Simulation summary

## Rh6Zn2B [Fm-3m]
r²SCAN results
mean Bader charge (Rh): -0.24 e
mean Bader charge (Zn): 0.58 e
mean Bader charge (B): 0.29 e

## B2GaNb4P [P-6m2]
r²SCAN results
mean interband ε2 from 800 to 2500 nm: 33

## BiGaSe3 [Ama2]
r2SCAN and r2SCAN+rVV10 results
electronic permittivity: 8.37
ionic permittivity: 8.30
refractive index: 2.89
birefringence: 0.495
reflectance below the gap: 0.237
electronic polarisability: 24.5 Å³ per formula unit

## PrVO4 [I41/amd]
r²SCAN results
remark: without LO-TO splitting
highest zone-center phonon frequency: 894 cm-1
lab value: highest zone-centre phonon 869 cm⁻¹ (Raman)

## F6HgSr2 [Immm]
r2SCAN shifted to the HSE06 gap results
onset of direct absorption at 1 per μm: 5.94 eV
computed onset above band gap: 0.90 eV
onset of direct absorption at 10 per μm: 6.16 eV
direct absorption at 589 nm: 0.00 per μm
efficiency of an ideal solar cell 0.5 μm thick by direct absorption: 0.0 %

## Pd2ZrAl [R-3m]
r²SCAN results
electrons per atom (filled shells, Pd 4d): 9.2
band centre from the Fermi level (filled shells, Pd 4d): -3.81 eV
electrons per atom (filled shells, Zr 4d): 2.9
band centre from the Fermi level (filled shells, Zr 4d): -2.87 eV
electrons per atom (filled shells, Al 3p): 2.4
band centre from the Fermi level (filled shells, Al 3p): -3.11 eV

## cubic SrTiO3(100) on hexagonal MoSe2(0001)
r2SCAN+rVV10 with HSE06 band edges results
valence offset (film less substrate): -1.41 eV
conduction offset (film less substrate): 0.53 eV

## Ag4Ga3InLa2 [P-4m2]
r²SCAN results
interband ε2 (3 eV): 9.8
interband ε2 (5 eV): 6.5

## VSe2 (vanadium diselenide) [Cmce]
HSE results
computed band gap: 0.7 eV

## C8H8Cl2CuNO2 [P-1]
r2SCAN+rVV10 results
quadrupole coupling size (Cu): 37.2 MHz
highest NQR line (Cu): 19.9 MHz

## orthorhombic Ca2SnO4(010) on top of tetragonal Ba2ZnN2(110)
r2SCAN+rVV10 results
work of separation: 1.59 J/m²
shortest distance across: 2.21 Å
interface dipole: 2.26 eV

## Ca2CuPt3Sb4 [P-4m2]
r²SCAN results
plasma frequency: 4.04 eV
rms Fermi velocity: 6.89 ×10⁵ m/s
resistivity times mean free path: 22.4 ×10⁻¹⁶ Ω m²
lowest plasma frequency: 3.41 eV
highest plasma frequency: 4.32 eV
resistivity times mean free path along best axis: 19.3 ×10⁻¹⁶ Ω m²

## Cd2STe3Zn2 [P3m1]
AM05 results
volume: 29 Å³/atom

## BaYCuS3 [Cmcm], +1.12% shear strain between [001] and [010]
r²SCAN results
mean distance to the nearest neighbour: 2.538 Å
shortest distance from Cu to its first shell of neighbours: 2.326 Å
longest distance from Cu to its first shell of neighbours: 2.400 Å

## Ta4PtZn2 [P6222], (11-22) surface
r²SCAN results
surface energy: 2.5 J/m2

## AsIn4P3 [Amm2]
r²SCAN results
bulk modulus: 65 GPa